Simulation summary

Task: estimate the r²SCAN result for FeCeCaN$_{3}$ [P2$_{1}$/m, monoclinic].
Answer: spacing between the uppermost valence band and the next one of like spin 0.12 eV

Task: estimate the PET-OMAD-S (machine-learned potential) result for In$_{3}$Pt$_{2}$ [P-3m1, trigonal] (-4.5% strain along [0001], no Poisson relaxation).
Answer: energy difference ΔE with respect to the unstrained lattice 32.03 meV per atom and uniaxial stress σ (positive in tension) -12.78 GPa

Task: estimate the r²SCAN result for Pd$_{5}$RuSc$_{6}$ [Cmmm, orthorhombic].
Answer: DOS at E$_{F}$ 0.58 per eV per atom

Task: estimate the B3LYP result for KBH$_{4}$ (potassium borohydride) [P4$_{2}$/nmc, tetragonal].
Answer: volume per atom 12.6 A^3/atom
When KBH4 (P42/nmc) is measured, the volume is 12.01 Å³/atom (diffraction).